Calculated properties

crystal	symmetry	system	theory	remark	result	measured
C18H18O2	P-1, no. 2	-	r2SCAN+rVV10	-	energy above the hull (EAH) 152 meV atom⁻¹; cohesive energy (E_coh) 5.04 eV atom⁻¹; density 1.35 g/cc	-
Ag2CdSnSe2S2	Fmm2, no. 42	fluorine on the selenium site (F_Se), at the defect's most favorable μ limit	r2SCAN+rVV10 with HSE06 band edges	further charges may be stable	formation energy at the VBM for charge state +1 0.62 eV; formation energy at the VBM for charge state -1 2.21 eV	-
CuAlO2(11-20) [R-3m]/WS2(0001) [P63/mmc]	-	-	r2SCAN+rVV10	-	interface separation energy 0.440 J m⁻²; shortest distance across the interface 2.75 Å; interface dipole potential 0.0559 eV	-
LuScV2O8 (lutetium scandium vanadium oxide)	I-4, no. 82	-	r2SCAN	-	volume 10.9 Å^3/atom	-
MgHgSe2 (magnesium mercury selenide)	Cm, no. 8	-	r2SCAN+rVV10	-	energy above the hull (EAH) 35 meV atom⁻¹; cohesive energy (E_coh) 2.82 eV atom⁻¹; density 5.79 g/cc; formation energy E_f calculated with spin–orbit coupling (SOC) -0.833 eV atom⁻¹	-
intermetallic NbCu3	I4/mmm, no. 139	-	optB88-vdW	-	volume 13.7 Å^3/atom	-
Li3WF7 (lithium tungsten fluoride)	R3m, no. 160	-	r2SCAN+U	-	formation energy -2.94 eV atom⁻¹	-
YAg3	Pmmn	-	r2SCAN	-	maximum ρλ over the transport axes 23.4 ×10⁻¹⁶ Ω m²	-
intermetallic BaPdSn3	I4mm, no. 107	-	r2SCAN	-	critical temperature for superconductivity with Coulomb parameter μ* = 0.10 0.24 K; critical temperature for superconductivity with Coulomb parameter μ* = 0.16 0.00 K	-
intermetallic TiVCu4Al2	P4/mmm, no. 123	-	r2SCAN	-	largest sphere-integrated spin magnetic moment 2.01 Bohr magnetons	-
Sr2Cu3O5 (strontium copper oxide)	Cmmm, no. 65	biaxially strained by +2% in the (010) plane	MACE-MPA-0 (machine-learned potential)	-	strain energy per atom 5.126 meV atom⁻¹; mean in-plane normal stress in the tension-positive convention 2.928 GPa	-
Sc3InO (scandium indium oxide)	Imma, no. 74	-	r2SCAN	-	G 63.6 GPa; elastic modulus 157 GPa; Poisson's coefficient ν 0.23; density 4.92 g/cc; hydrostatic bulk modulus 96.3 GPa; universal anisotropy index A^U 0.12	-
LaAuO (lanthanum gold oxide)	P4/nmm, no. 129	hole carriers	HSE06 + spin-orbit coupling	-	Seebeck coefficient at 900 K and a carrier concentration of 1e+18 cm⁻³ -140 μV/K; Seebeck coefficient at 900 K and a carrier concentration of 1e+19 cm⁻³ -79 μV/K; Seebeck coefficient at 900 K and a carrier concentration of 1e+20 cm⁻³ 225 μV/K; Seebeck coefficient at 900 K and a carrier concentration of 1e+21 cm⁻³ 155 μV/K	-
intermetallic Mg14TiZn	P-6m2, no. 187	-	r2SCAN	metallic, and in good metals electrons carry most of the heat	Pugh ratio (K/G) 1.84; speed of longitudinal sound waves 5.86 km s⁻¹; vt 3.29 km s⁻¹; vm 3.66 km s⁻¹; Debye temperature (ΘD) 392 K; lower limit of lattice thermal conductivity 0.90 W m-1 K-1	-
wurtzite GaP	P63mc	-	GW (G0W0@r2SCAN)	-	calculated band-gap energy 2.33 eV	GaP (P63mc): band gap = 2.19 eV (nanostructure, film, 10 K, photoluminescence excitation)
Na4CdU3N8	R-3m	Eu on Na's site, site 3a at 0 0 0	HSE06	further charges may be stable	charge-state transition level (+2/0) referenced to the VBM 1.22 eV; charge-state transition level (+2/0) under the CBM 1.06 eV	-
intermetallic BaRhIrSn2	I-4m2, no. 119	-	r2SCAN	-	a-axis length 4.486 Å; c 12.03 Å; density 9.192 g/cc; mean nearest-neighbor separation 2.808 Å; distance from iridium to the closest atom in its first coordination shell 2.614 Å; longest Ir–neighbour distance in the first coordination sphere 2.614 Å	-
K2PtBr4 (potassium platinum bromide)	P4/mmm, no. 123	-	r2SCAN+rVV10	-	formation energy -1.27 eV atom⁻¹	formation enthalpy = -915.2 kJ/mol (298.15 K, National Bureau of Standards selected thermochemical value)
wulfenite (PbMoO4)	I41/a	-	rev-vdW-DF2	-	incompressibility 72 GPa	bulk modulus = 67 GPa (scheelite, high-pressure powder x-ray diffraction)
Y2SnS (yttrium tin sulfide)	R-3m, no. 166	-	HSE06	-	calculated energy gap including spin-orbit interaction 0.00 eV	-
GaAlPAs	Pmm2, no. 25	-	TASK	-	calculated minimum vertical band gap 2.363 eV	-
Y3Si3O10F	P21/c, no. 14	-	r2SCAN	-	CBM effective mass 0.69 m0	-
TlPd3O4 (thallium palladium oxide)	Fm-3m, no. 225	-	r2SCAN	-	incompressibility 161 GPa	-
Y3Mn2Sb3O14	R-3m	-	r2SCAN+U	-	C11 307 GPa; C12 111 GPa; C13 118 GPa; C33 266 GPa; C44 101 GPa; C14 -3.0 GPa	-